First-principles data

SnMg2Se4 in No. 62 was studied in r²SCAN+rVV10, where its energy above hull equals 11 meV/atom, its cohesive energy equals 3.58 eV/atom, its density equals 4.59 g/cm³ and its formation energy with spin-orbit coupling equals -1.019 eV/atom. A neutral missing Zn atom (VZn) in ZnCaSbH in No. 156 (36-atom supercell, elemental reference states) was studied in r²SCAN, where its defect formation energy equals 2.0 eV. a LaGa2 (0001) [P6/mmm]/BaCu2Se2 (101) [Pnma] junction was studied in r²SCAN+rVV10, where its shortest distance across equals 2.85 Å and its interface dipole equals -0.636 eV. HfP2S6 in No. 146 was studied in r²SCAN+rVV10 shifted to the HSE06 gap, where its refractive index at 589 nm (across c) equals 2.77 and its refractive index at 589 nm (along c) equals 2.46. Within r²SCAN+rVV10, ErH2Cl in P-3m1 (remark: 4f levels left out) is found to have an energy above hull of 0.0 meV/atom and a density of 6.15 g/cm³. Within r²SCAN, NpI3 in No. 176 (remark: not the ground state) is found to have a net moment of 1.0 μB per atom. ferroelectric NbLiO3 in No. 161 was studied in HSE06, where its calculated band gap equals 5.0 eV. Experiment gives it a band gap of 4.0 eV (approximate value). Within r²SCAN+rVV10, a Nb3Pt (110) [Pm-3n]/CdTe (110) [F-43m] junction is found to have a shortest distance across of 2.77 Å and an interface dipole of -0.37 eV. The (110) surface of VMn2Co in Fm-3m (6.0 Å film) was studied in r²SCAN (remark: doubtful), where its surface energy equals 2.2 J/m². Within r²SCAN+D3(BJ), 1T-HfS2 (+3% [1-100]/[11-20] shear strain) is found to have a lowest optical phonon at the zone centre (negative if imaginary) of 152.5 cm⁻¹, a mean lattice thermal conductivity at 300 K of 13.38 W/(m K), a lattice thermal conductivity across the c axis at 300 K of 18.61 W/(m K) and a mean lattice thermal conductivity at 300 K with a single isotope of each element of 13.47 W/(m K). B3AlNSb3 in No. 160 was studied in HSEsol, where its calculated band gap equals 0.0 eV. CoFeP2 in No. 31 was studied in r²SCAN, where its permittivity at 633 nm (ε1) equals 11 and its permittivity at 633 nm (ε2) equals 22. a CaS (100) [Fm-3m]/SrS2 (001) [I4/mcm] junction, lattice match 2 was studied in r²SCAN+rVV10, where its work of separation equals 0.432 J/m², its shortest distance across equals 2.99 Å and its interface dipole equals -0.0208 eV. ZnO in P42/mnm was studied in r²SCAN, where its gap slope with pressure equals 12.9 meV/GPa, its calculated gap slope with log volume equals -1.71 eV, its calculated least direct gap slope with log volume equals -1.71 eV and its hydrostatic bulk modulus equals 133 GPa. Measurements on ZnO (4-coordinated) find a bulk modulus of 142.6 GPa. Measurements on ZnO (wurtzite, P63mc) find a pressure slope of the gap of 24.7 meV/GPa (6 K, A valence band). Within r²SCAN, NiY6S5 in No. 12 (remark: metallic, and in good metals electrons carry most of the heat) is found to have a bulk over shear modulus of 1.54, a longitudinal sound speed of 5.64 km/s, a transverse sound speed of 3.32 km/s, a mean sound speed of 3.68 km/s, a Debye temperature of 394 K and a minimum lattice thermal conductivity of 0.88 W/(m K). A15 AlMo3 was studied in PET-OMat-S (machine-learned potential), where its energy of formation equals -0.2 eV per atom. Within r²SCAN and r²SCAN+rVV10, GaInZnTeSe3 in No. 1 (remark: signs depend on the cell's orientation) is found to have an ions' part of the Pockels coefficient (r52) of 0.71 pm/V, an ions' part of the Pockels coefficient (r41) of 0.69 pm/V, an ions' part of the Pockels coefficient (r63) of 0.25 pm/V, an ions' part of the Pockels coefficient (r22) of 0.39 pm/V, an ions' part of the Pockels coefficient (r43) of 0.46 pm/V and an ions' part of the Pockels coefficient (r23) of -0.18 pm/V. Within optB88-vdW, ordered Sn0.5Si0.5P in No. 122 (lattice parameters set to ZnSiP2 values) is found to have a density of states within about 0.2 eV of the Fermi level of 0.534 states/eV per atom. Ba4AsPO in No. 63 was studied in HSE06, where its calculated band gap equals 1.3 eV. Within r²SCAN+U, Fe3Mg8Cu9Sb4O27 in No. 189 is found to have a volume of 12 Å³ per atom. Er incorporated on the Cd sublattice (ErCd) in stannite CdAg2GeSe4 in No. 121 was studied in HSE06 (remark: 4f levels left out), where its transition level above valence band (+1/0) equals 0.86 eV and its transition level below conduction band (+1/0) equals 0.01 eV. Within r²SCAN, AuSrSb in No. 194 is found to have a lowest optical phonon at the zone centre (negative if imaginary) of 38.95 cm⁻¹. Within r²SCAN+U+rVV10, CoBaCl4 in No. 141 is found to have a net moment of 0.0 μB per atom. Ga2Pt2Sr in No. 139 was studied in r²SCAN, where its states at Fermi level with spin-orbit coupling equals 0.45 per eV per atom. Within r²SCAN+rVV10, Cmcm TaB(111) on P-3m1 Ge2As2Te5(0001) (remark: this method failed a lab check: work of separation) is found to have a work of separation of 1.45 J/m². Within r²SCAN+U+rVV10, CrN6H18I7 in No. 12 is found to have an energy above hull of 18 meV/atom, a density of 3.48 g/cm³ and a formation energy with spin-orbit coupling of -0.470 eV/atom. Within RPBE, cubic perovskite BaLiF3 is found to have a static permittivity of 32. Experiment gives BaLiF3 (Pm-3m) a static permittivity of 11.71 (cubic). ScLaSi in No. 139 was studied in r²SCAN, where its rms displacement along one axis at 0 K (La) equals 0.037 Å, its rms displacement along one axis at 0 K (Sc) equals 0.051 Å and its rms displacement along one axis at 0 K (Si) equals 0.054 Å. Within r²SCAN, AuSc2Ge2 in No. 127 is found to have an interband ε2 (3 eV) of 13 and an interband ε2 (5 eV) of 8.7. Sn3Y5 in No. 193 was studied in MACE-MPA-0 (a learned potential that was trained on PBE), at its own relaxed structure and not DFT's, where its energy of formation equals -0.8 eV per atom. Experimentally, it has a formation enthalpy of -582.4 kJ/mol, or -0.7545 eV/atom (calorimetry). Cd3Zn2STe4 in Cm (at 2 GPa) was studied in PET-OMat-S (machine-learned potential), where its volume equals 30 Å³ per atom. AlNi6Fe5 in No. 71 (-0.75% uniaxial strain parallel to [001]) was studied in HSE06, where its calculated band gap equals 0.0 eV.